DFT results

| Formula | Space group | Case | Functional | Remark | ΔHf [eV per atom] | expt. |
|---|---|---|---|---|---|---|
| CsKMgSnS4 | I222, No. 23 | - | GAM | - | -0.87 | - |
| NbWCo2 | P-3 | - | r2SCAN | - | -0.01 | - |
| W3MoC4 | Amm2 | - | PBEsol | - | -0.24 | - |
| PtTiCuAl3 | Pmm2, No. 25 | - | HSE06 | - | -0.50 | - |
| ZnMnN | Cm | - | r2SCAN | - | -0.26 | - |
| La5Ti5O17 | Pnnm, No. 58 | - | r2SCAN+U | - | -3.64 | - |
| Co3PdGe4 | C2/m, No. 12 | - | PBEsol | - | -0.29 | - |
| Li2In2SiSe6 | Cc | - | BEEF-vdW | - | -0.76 | - |
| Sr7SiN6 | Pbcn, No. 60 | - | r2SCAN | - | -0.92 | - |
| TiTaO3 | P-1, No. 2 | - | r2SCAN+U | - | -2.88 | - |
| Hf4Rh7Sn6 | Im-3m, No. 229 | - | r2SCAN | - | -0.62 | - |
| PbCd4Se5 | I-4, No. 82 | - | WC | doubtful: it includes the strain energy of another functional's geometry | -0.49 | - |
| Hf5Zn3 | P4/mmm, No. 123 | - | PET-OMat-S (machine-learned potential) | - | -0.19 | - |
| C11H9Cl2N3O4 | P-1 | - | r2SCAN+rVV10 | - | -0.29 | - |
| AgSn | Amm2, No. 38 | - | PBEsol | - | 0.05 | - |
| Sr2PdPt5Al4 | Cmmm, No. 65 | - | HSE06 | - | -1.15 | - |
| Ce2N2H | P-3m1, No. 164 | - | r2SCAN | - | -1.38 | - |
| chromium(IV) oxide | Pbcn, No. 60 | - | r2SCAN+U | - | -2.04 | CrO2 (TiO2 type): formation enthalpy = -598 kJ/mol, or -2.07 eV/atom |
| MnScAsO6 | P312, No. 149 | - | r2SCAN+U | - | -2.32 | - |
| Li4Au2InAl | P-4m2, No. 115 | - | r2SCAN | - | -0.53 | - |
| ZrMoSe2Te2 | P2/m | - | rVV10 | - | -0.60 | - |
| Pb3ZnSe4 | Amm2, No. 38 | - | HSE06 | - | -0.56 | - |
| K2OsNbO6 | Fm-3m | - | HSE06 | - | -1.93 | - |
| chalcopyrite cadmium tin diarsenide | I-42d, No. 122 | - | optB86b-vdW | - | -0.09 | formation enthalpy = -60.7 kJ/mol, or -0.157 eV/atom |
| HfTa2N | P4/nmm, No. 129 | - | PBEsol | - | -0.90 | - |
| Mg3Si2O5Cl4 | P31m, No. 157 | - | r2SCAN+U+rVV10 | - | -2.60 | - |
| NdB6 | Pm-3m | - | revPBE | - | -0.47 | formation enthalpy = -327 kJ/mol (at 298 K) |
| CeNi3 | P63/mmc, No. 194 | - | r2SCAN | - | -0.33 | - |
| Ca5NbO6 | C2/m, No. 12 | - | r2SCAN+D3(BJ)-ATM | - | -2.90 | - |
| Co4Sn5 | C2/m, No. 12 | no spin | r2SCAN | - | 0.13 | - |
| TaCr11Si24 | F222, No. 22 | - | r2SCANh | - | -0.14 | - |
| Bi3Sb | R3m | - | r2SCAN+rVV10 | - | 0.00 | - |